r²SCAN run on HfZrSi in Ima2 finished: absorption of a small sphere in water (400 to 700 nm) = 14 μm²/μm³, absorption of a small sphere in water (700 to 1350 nm) = 5.0 μm²/μm³
PET-OMat-S (machine-learned potential) run on Sn5Si in Cmc21 finished: formation energy = 0.13 eV per atom
r²SCAN run on La3CS2 in Fddd finished: mean Bader charge (La) = 1.67 e, mean Bader charge (C) = -2.10 e, mean Bader charge (S) = -1.45 e
r²SCAN+U run on Ag₂CuPt₂O₆ in C2/m finished: net magnetic moment = 0.00 μB per atom
r²SCAN's bands fitted to HSE06's (with spin-orbit coupling) run on Ga₂GeTe in I-42d finished: band gap of the bands used, in HSE06 with spin-orbit coupling = 0.83 eV
r²SCAN run on SrAg₂GeSe₂S₂ in C2 finished: mean electron effective mass = 0.26 electron masses
r²SCAN run on Ti₃CoTe in P2₁/m finished: magnetisation = 0.073 T, spin polarisation at Fermi level = -15 %
r²SCAN run on Ir2NbSi in Cmcm finished: states at the Fermi level = 0.40 per eV per atom
r²SCAN+rVV10 run on film of LaMg₃(110) (Fm-3m) on Li₃NbO₄(110) (I-43m) (remark: this method failed a lab check: work of separation) finished: work of separation = 1.01 J/m²
r²SCAN+rVV10 run on Sb₃TeCl₇ in Cm finished: energy above hull = 74 meV/atom, cohesive energy = 2.70 eV/atom, density = 3.46 g/cm³, formation energy with spin-orbit coupling = -0.869 eV/atom
r²SCAN with HSE06 band edges run on Ba₃Al₄O₉ in P-1, K-for-Ba substitution, Wyckoff site 2i, x = 0.3, y = 0.22, z = 0.46 (remark: further charges may be stable) finished: transition level above valence band (0/-1) = 1.66 eV, transition level below conduction band (0/-1) = 3.76 eV
r²SCANh run on scheelite lithium yttrium fluoride finished: volume = 11.8 Å³ per atom [experiment: volume 11.93 Å³/atom (diffraction)]
N12 run on Y₂Ir₂Co in Immm, at a pressure of 15 GPa finished: volume = 17.1 Å³ per atom
SG4 run on ScInTe₂ in R3m finished: density of states within about 0.4 eV of the Fermi level = 0.247 states/eV per atom
optB88-vdW run on WSTe in P6₃mc finished: elastic constant C33 = 53.36 GPa, elastic constant C44 = 15.26 GPa, Poisson's ratio (Hill average) = 0.221
r²SCAN run on LiYbPd₂Sn₄ in Amm2 finished: electrons per atom (filled shells, Yb 5d) = 1.9, band centre from the Fermi level (filled shells, Yb 5d) = -3.96 eV, electrons per atom (filled shells, Yb 4f) = 13.8, band centre from the Fermi level (filled shells, Yb 4f) = -0.34 eV, electrons per atom (filled shells, Pd 4d) = 9.3, band centre from the Fermi level (filled shells, Pd 4d) = -3.64 eV
r²SCAN+U run on LiCo₂O₄ in P2/m, at 600 kelvin finished: lattice thermal conductivity = 7.2 W/(m K), isotopically pure lattice thermal conductivity = 7.2 W/(m K), lattice thermal conductivity in 100 nm grains = 6.2 W/(m K), lattice thermal diffusivity = 1.8 mm²/s, isochoric heat capacity = 4.05 MJ/(m³ K), heat capacity weighted anharmonic linewidth percent of frequency = 7.7
HSE run on MgScNi in P-62m, (10-10) surface, 12.1 Å film finished: computed band gap = 0.00 eV
r²SCAN run on ordered CaGa₀.₅Al₃.₅ in P4mm finished: plasma frequency = 4.31 eV, rms Fermi velocity = 7.26 ×10⁵ m/s, resistivity times mean free path = 21.0 ×10⁻¹⁶ Ω m², lowest plasma frequency = 2.72 eV, highest plasma frequency = 4.91 eV, resistivity times mean free path along best axis = 16.8 ×10⁻¹⁶ Ω m²
r²SCAN+rVV10, against HSE06's band edges run on ordered Mg₀.₂₅Cd₀.₇₅S in P-43m, Tl-for-Mg substitution finished: defect's donor level, below the conduction-band bottom = 0.98 eV, defect's deepest level, from the nearer band edge = 0.98 eV, peak of the defect's emission = 1.10 eV, defect's classical barrier to capture = 0.49 eV
r²SCAN run on Ca₂Rh₁₂Si₇ in P-6 finished: formation energy = -0.92 eV per atom
r²SCAN run on Fe6ZnAlC2 in R-3m finished: shear modulus = 91 GPa, Young's modulus = 230 GPa
HSE run on Hf2N2Se in P63/mmc, interstitial Hf (remark: further charges may be stable) finished: transition level above valence band (+4/+3) = 0.57 eV, transition level below conduction band (+4/+3) = 0.90 eV, transition level above valence band (+3/+2) = 0.95 eV, transition level below conduction band (+3/+2) = 0.52 eV
r²SCAN+rVV10 run on KCa₂BiCl₈ in P2/m finished: energy above hull = 52 meV/atom, cohesive energy = 3.70 eV/atom, density = 2.90 g/cm³, formation energy with spin-orbit coupling = -2.131 eV/atom
r²SCAN run on YbNi₄As₂ in P4₂/mnm finished: mean Bader basin volume (Yb) = 14.2 Å³, mean Bader basin volume (Ni) = 11.9 Å³, mean Bader basin volume (As) = 17.2 Å³
HSE run on Cd2Sn2SbP3 in C2, Cd vacancy (remark: further charges may be stable) finished: transition level above valence band (0/-2) = 0.58 eV, transition level below conduction band (0/-2) = 0.22 eV
r²SCAN run on BaScZn₄ in P6/mmm finished: nearest neighbours (Zn–Zn) = 2.56 Å, nearest neighbours (Sc–Zn) = 2.90 Å, nearest neighbours (Ba–Zn) = 3.62 Å
r²SCAN run on Sr₅O₃ in P4/nmm finished: formation energy = -2.21 eV per atom
r²SCAN run on Cs₂NaPu₃O₁₂ in R-3m finished: electron mass (in the ab plane) = 1.4 m_e
r²SCAN run on K₂AuSb in Cmcm finished: density = 4.85 g/cm³, energy above competing phases = -43 meV/atom, cohesive energy = 2.53 eV/atom
r²SCAN+rVV10 run on Cu2HgGeTe2Se2 in C2 finished: elastic constant (C11) = 91.0 GPa, elastic constant (C12) = 50.9 GPa, elastic constant (C13) = 38.8 GPa, elastic constant (C22) = 80.5 GPa, elastic constant (C23) = 50.4 GPa, elastic constant (C33) = 88.3 GPa
r²SCAN+rVV10 run on ScBi₂ in I4/mmm finished: plasma frequency = 4.36 eV, rms Fermi velocity = 7.22 ×10⁵ m/s, resistivity times mean free path = 20.6 ×10⁻¹⁶ Ω m², lowest plasma frequency = 3.67 eV, highest plasma frequency = 4.67 eV, resistivity times mean free path along best axis = 18.6 ×10⁻¹⁶ Ω m²